r²SCAN+rVV10 run on film of In (110) (I4/mmm) on LaZn (100) (Pm-3m) finished: separation work = 1.96 J m-2, shortest nearest-neighbor distance across the interface = 2.84 Å, contact potential difference V_CPD = 0.05 eV
r²SCAN+rVV10 run on C18H18O2S2 in P2_1/c, #14 finished: average atomic basin volume of carbon from Bader analysis = 10.0 Å^3, average atomic basin volume of hydrogen from Bader analysis = 6.5 Å^3, average atomic basin volume of oxygen from Bader analysis = 18.0 Å^3, average atomic basin volume of sulfur from Bader analysis = 26.2 Å^3
r²SCAN run on AuCo2Ge4 in R-3m, #166 finished: G = 46.9 GPa, elastic modulus (E) = 126 GPa, lateral contraction ratio ν = 0.34, volumetric mass density = 9.35 g cm⁻³, incompressibility K = 134 GPa, universal elastic anisotropy (A_U) = 0.65
r²SCAN run on IrRh6Fe2 in C2/m, #12 (remark: metallic, and in good metals electrons carry most of the heat) finished: Pugh's ratio B/G = 2.20, longitudinal elastic wave velocity (v_l) = 5.67 km/s, shear sound velocity = 3.02 km/s, v_m = 3.37 km/s, T_Debye = 421 K, theoretical minimum κ_L = 1.1 W/mK
HSE06 run on zinc silicon arsenide in R3m, #160 finished: electronic DOS in a window of about ±0.2 eV centered on the Fermi energy = 0.042 states/eV per atom
r²SCAN run on Ba3Sc2O5F2 in I4/mmm, at 300 K finished: median heat-carrier MFP = 13 nm, median v_g (heat carriers) = 2.6 km/s, median lifetime of heat-carrying phonons = 6.2 ps
SevenNet-l3i5 (machine-learned potential) run on ilmenite-type sodium manganese trichloride, -1.5% isotropic strain within the (11-20) plane finished: cell volume per atom = 24 A^3/atom [lab value: unstrained NaMnCl3 (R-3): volume = 23.36 Å³/atom (diffraction)]
r²SCAN run on Pt6Ni2B in Fm-3m, #225 finished: cell volume per atom = 14 A^3/atom
r²SCAN+rVV10 shifted to the HSE06 gap run on CuK5P2 in R-3m, #166 finished: refractive index in the long-wavelength limit = 2.35, clamped-ion dielectric permittivity ε(∞) = 5.52, refractive index at a wavelength of 589 nm = 2.74, long-wavelength birefringence = 0.358, Δn at 589 nm = 0.665, direct absorption onset at α = 1 μm⁻¹ = 2.42 eV
r²SCAN run on Ca2LaSnO in P4/mmm finished: free-carrier plasma frequency = 3.07 eV, √⟨v_F²⟩ = 3.83 ×10⁵ m/s, product of electrical resistivity ρ and carrier mean free path λ = 21.3 ×10⁻¹⁶ Ω m², smallest intraband plasma frequency = 3.02 eV, max. plasma freq. = 3.17 eV, resistivity × MFP along the best axis = 19.4 ×10⁻¹⁶ Ω m²
r²SCAN run on Ru2SrSb2 in I4/mmm, #139, 121Sb Mössbauer spectrum finished: Sb IS vs. InSb = 1.59 mm/s, electric quadrupole interaction parameter eQV_zz for antimony = -6.53 mm/s, EFG V_zz (Sb) = 14.9 ×10²¹ V/m², Sb quadrupolar asymmetry parameter η_Q = 0.00
HSE12 run on WTa2V3C6 in P4mm, #99 finished: cell volume per atom = 10 A^3/atom
HSE06@PBE run on Zn2Mg3CdO6 in Cm, #8 finished: theoretical band gap = 3.1 eV
r²SCAN with HSE06 band edges run on Zn2MgO3 in Imm2, #44, Li_Zn (remark: further charges may be stable) finished: unpaired electron count at charge 0 = 1, unpaired electron count at charge -1 = 0.00
r²SCAN run on amorphous HfO2, electrons trapped by the film itself, mean over sites (remark: the same calculation in HSE06 failed its lab check; a learned potential made the glass) finished: charge-state transition level (-1/0) referenced to the VBM = 4.19 eV, charge-state transition level (-2/-1) referenced to the VBM = 4.08 eV, charge-state transition level (-2/0) referenced to the VBM = 4.14 eV
HSE06 run on β-silicon nitride in P6_3/m, #176, P_Si–Mg_Si center finished: E_b (positive means attraction) for (Mg_Si-P_Si) (q = +1) formed from Mg_Si (q = 0) + P_Si (q = +1) = 0.57 eV, E_b (positive means attraction) for (Mg_Si-P_Si) (q = 0) formed from Mg_Si (q = -1) + P_Si (q = +1) = 1.01 eV, E_b (positive means attraction) for (Mg_Si-P_Si) (q = -1) formed from Mg_Si (q = -2) + P_Si (q = +1) = 1.52 eV, E_b (positive means attraction) for (Mg_Si-P_Si) (q = -3) formed from Mg_Si (q = -2) + P_Si (q = -1) = -0.37 eV